First-principles data

We ran r2SCAN meta-GGA on matteuccite (NaHSO4·H2O) and found that its high-frequency relative permittivity is 2.14, its ionic dielectric constant is 2.64, its index of refraction is 1.46, its optical birefringence is 0.048, its sub-gap reflectivity R is 0.035 and its electronic polarizability is 7.00 Å³ per formula unit. When it is measured, the refractive index is 1.46 (at 589 nm, middle principal value).

When Ag2SSe2Sn (Cmc21, #36) is calculated with r²SCAN and r²SCAN+rVV10, the high-frequency relative permittivity is 9.41, the ionic dielectric constant is 2.95, the index of refraction is 3.07, the optical birefringence is 0.240, the sub-gap reflectivity R is 0.258 and the electronic polarizability is 27.5 Å³ per formula unit.

We ran r2SCAN meta-GGA on neodymium oxytelluride (I4/mmm, #139) and found that its high-frequency relative permittivity is 6.26, its ionic dielectric constant is 13.9, its index of refraction is 2.50, its optical birefringence is 0.244, its sub-gap reflectivity R is 0.184 and its electronic polarizability is 16.2 Å³ per formula unit.

When CuGaZrSe3 (Cmcm) is calculated with r2SCAN meta-GGA (remark: has imaginary modes), the high-frequency relative permittivity is 13.7, the index of refraction is 3.71, the optical birefringence is 0.553, the sub-gap reflectivity R is 0.331, the electronic polarizability is 25.6 Å³ per formula unit and the maximum polar LO phonon wavenumber is 248 1/cm.

When GaO7SbY2 (Imma, #74) is calculated with HSE06 hybrid DFT, the high-frequency relative permittivity is 3.86, the index of refraction is 1.96, the optical birefringence is 0.028, the sub-gap reflectivity R is 0.106 and the electronic polarizability is 15.4 Å³ per formula unit.